Computed values

1. RhPb2 in I4/mmm: PBEsol with the coupling to phonons γ 17.25 mJ/(mol K²)
2. AlCl3 in No. 12, atomically thin sheet, 1L: PET-OMat-S+D3(BJ) (machine-learned potential) cleavage energy Ecl 0.19 J m-2
3. fluorite-type LaH2 in No. 225, at 2.5 GPa: PBEsol volume per atom 14.1 Å³/atom [experiment: LaH2 (Fm-3m) at ambient pressure: volume = 15.17 Å³/atom (diffraction)]
4. Tm3Ga2Ge3 in No. 63: a learned potential, quasi-harmonic to first order, on a structure that the potential relaxed and DFT didn't orientationally averaged coefficient of linear thermal expansion α at 300 K from a machine-learned interatomic potential 13.9 10⁻⁶/K, mean linear thermal expansion coefficient from 300 to 1000 K predicted by a machine-learning potential 14.3 10⁻⁶/K, Grüneisen γ (300 K, ML potential) 1.74, thermal pressure coefficient αK_T at 300 K (MLIP) 3.51 MPa/K, linear thermal expansion coefficient along the a axis at 300 K from a machine-learning potential 14.6 10⁻⁶/K, b-axis CTE at 300 K (ML potential) 13.8 10⁻⁶/K
5. zincblende ZnS, under biaxial strain of +1% in the (001) plane: PBEsol on HSE06 bands + SOC spherically averaged electron mobility μn (300 K) 448.7 cm²/Vs, mean electron mobility in the plane of strain at 300 K 448.4 cm²/Vs, out-of-plane electron mobility at 300 K under in-plane strain 449.3 cm²/Vs, hole mobility at 300 K averaged over x, y and z 55.18 cm²/Vs, average μh in the strain plane at 300 K 50.84 cm²/Vs, hole mobility perpendicular to the strained plane at 300 K 63.86 cm²/Vs [experiment: unstrained ZnS (zincblende, F-43m): electron mobility = 0.014 m²/(V s) (293 K); unstrained ZnS (β, zincblende, F-43m): hole mobility = 10 cm²/(V s)]
6. LaCd2 in No. 191: PBEsol ΔHf -0.38 eV atom⁻¹
7. CaBrCl in No. 10: PBEsol harmonic mean of the directional hole effective masses 2.053 m0
8. Ti2TaCo6Ge3 in I4/mmm: r2SCAN volume per atom 12.7 Å³/atom
9. Pb2ZnSe2Te in No. 139: WC (remark: doubtful: it includes the strain energy of another functional's geometry) ΔHf -0.36 eV atom⁻¹
10. HfSnO4 in I41/amd: r2SCAN computed minimum direct energy gap 3.175 eV
11. As3PO2S4 in No. 11: r2SCAN+D4 theoretical density 3.04 g/cc, formation energy with respect to competing phases 99 meV/atom
12. MnGe in P213: r2SCAN max. atomic moment 3.19 Bohr magnetons, saturation magnetization 0.00 T, absolute value of the spin polarization at EF 0.0 %, lowest energy among non-FM spin configurations, referenced to FM -19 meV per magnetic atom [experiment: ordered moment = 1.83 μB (B20 cubic, for Mn, 10 K, neutron powder diffraction), saturation moment per atom = 0.95 μB (B20, in a saturating field, 5 K, approximate; field-induced technical saturation above about 13 T, helimagnet, magnetization curves)]
13. tetragonal PdO in No. 131, at 5 GPa: PBEsol bulk elastic modulus 207 GPa
14. Sr2SeI2 in No. 164: r2SCAN+rVV10 theoretical density 4.37 g/cc, cohesive energy Ec 4.00 eV atom⁻¹
15. Li7AlSi2 in No. 166: PBE theoretical density 1.50 g/cc, formation energy with respect to competing phases 8 meV/atom, cohesive energy Ec 2.62 eV atom⁻¹, DOS at EF 0.14 per eV per atom
16. chalcopyrite AgInSe2 in I-42d, neutral In interstitial, 32-atom cell, from the pure elements: LDA (remark: doubtful: it includes the strain energy of another functional's geometry) defect formation enthalpy ΔHf 1.15 eV